DFT results

trigonal BaSi2 [P-3m1], (01-11) surface / DFT-r2SCAN / work function 3.24 eV
TbTiSi [P4/nmm] / DFT-r2SCAN (remark: 4f moments left out) / d ln μ/d ln V of the magnetic moment μ 0.48 / bulk modulus −V(∂P/∂V) 92.8 GPa
InAl4N5 [P2_1] / DFT-r2SCAN / electronic dielectric permittivity εel (r2SCAN meta-GGA) 4.73 [lab value: Al0.8In0.2N (alloy, P63mc): electronic permittivity = 4.57 (film, in the basal plane, 300 K, spectroscopic ellipsometry)]
Ibam SiSe2 (100) on R-3m YOF (0001) / r2SCAN+rVV10 / work of separation (WoS) 0.135 J m-2 / minimum interfacial distance 3.11 angstrom / interface dipole Δ -0.140 eV
Ag(C4H4N2)(NO2) [C2/c], holes / r2SCAN + spin-orbit coupling / absolute Seebeck coefficient S(T = 300 K) at doping level N = 1e+18 cm⁻³ 648 uV/K / absolute Seebeck coefficient S(T = 300 K) at doping level N = 1e+19 cm⁻³ 450 uV/K / absolute Seebeck coefficient S(T = 300 K) at doping level N = 1e+20 cm⁻³ 255 uV/K / absolute Seebeck coefficient S(T = 300 K) at doping level N = 1e+21 cm⁻³ 82 uV/K
La2Ni4RhSi3 [P-4m2] / DFT-r2SCAN / hyperbolic window width 0.00 eV / average interband contribution to Im(ε) in the 800–2500 nm range 31
Na3Ni2PtO6 [C2/m] / r2SCAN+U / unscreened plasma frequency 1.32 eV / root mean square (RMS) electron velocity on the Fermi surface 1.09 ×10⁵ m/s / product of electrical resistivity ρ and carrier mean free path λ 32.9 ×10⁻¹⁶ Ω m² / minimum plasma frequency 0.94 eV / ħω_p (max) 1.50 eV / ρ × λ (best axis) 26.3 ×10⁻¹⁶ Ω m²
VSb [Pnma] / DFT-r2SCAN / magnitude of the Sb quadrupole coupling constant 209 MHz / highest nuclear quadrupole resonance frequency of antimony 56.1 MHz
YNi2Zn3 [P6/mmm], neutral zinc-on-yttrium antisite, 36-atom cell / DFT-PBEsol / DOS near EF (about ±0.4 eV) 0.608 states/eV per atom
Sc2FeAlC [P4/mmm], at 3 GPa / MACE-MPA-0 (machine-learned potential) / V/N 14.6 Å^3/atom
Cs9(CN)2I7 [P2/m] / DFT-HSE06 / theoretical direct band gap 4.97 eV
La2NiZn [Fm-3m], on the lattice of Y2NiZn / r2SCAN+rVV10 / DOS near EF (about ±0.2 eV) 0.789 states/eV per atom / average band velocity magnitude at EF 4.291 10⁵ m/s / largest local magnetic moment (spin contribution) 0.000 μ_B
Co2Ni2Ga [R-3m] / DFT-r2SCAN / unscreened plasma frequency 3.50 eV / root mean square (RMS) electron velocity on the Fermi surface 3.10 ×10⁵ m/s / product of electrical resistivity ρ and carrier mean free path λ 13.3 ×10⁻¹⁶ Ω m² / minimum plasma frequency 3.43 eV / ħω_p (max) 3.54 eV / ρ × λ (best axis) 12.2 ×10⁻¹⁶ Ω m²
CuIn5S8 [F-43m] / DFT-r2SCAN / static dielectric constant κ 13.2
SrZnNi2F8 [Cmmm] / r2SCAN+U / mean Sr Bader volume 16.1 Å³ / mean Zn Bader volume 8.7 Å³ / mean Ni Bader volume 9.5 Å³ / mean F Bader volume 14.1 Å³
MgSc2SiSe6 [R-3] / DFT-r2SCAN / theoretical VBM–CBM gap 0.96 eV